Values from experiment

| compound | unit cell volume [Å³], experimental |
|---|---|
| GaFe3Te2 (P63/mmc, 12 atoms per cell, single crystal, single-crystal X-ray diffraction) | 232 |
| Re2P5 (P-1, 28 atoms per cell, diffraction) | 435 |
| Ba3NiRu2O9 (6H perovskite, P63/mmc, 30 atoms per cell, 5 K, neutron powder diffraction) | 399 |
| SiI4 (cubic, Pa-3, Z = 8) | 1730 |
| Be2SiO4 (R-3, R-3, hexagonal axes, Z = 18) | 1100 |
| CsPb2Cl5 (tetragonal layered, I4/mcm, Z = 4, single crystal, 300 K, single-crystal X-ray diffraction) | 972 |
| NaAlAs2O7 (P21/c, 44 atoms per cell, 292 K, diffraction) | 512 |
| Sm3Os4Ge13 (Pr3Rh4Sn13 type, Pm-3n, 40 atoms per cell) | 740 |
| TiS2 (P-3m1, 3 atoms per cell) | 57 |
| Ti (A3 (hcp), P63/mmc, 2 atoms per cell) | 35 |
| Tb4Ga12Fe (Im-3m, Z = 2, 298 K, diffraction) | 627 |
| Sr2BIN2 (P21/m, Z = 4, diffraction) | 575 |
| AlSbI6 (C2/m, 32 atoms per cell, diffraction) | 1380 |
| LaTe (Fm-3m, Z = 4, X-ray diffraction) | 268 |
| RbGd2CuSe4 (Cmcm, Z = 4, diffraction) | 852 |
| V2O3 (karelianite, R-3c, hexagonal axes, 30 atoms per cell) | 302 |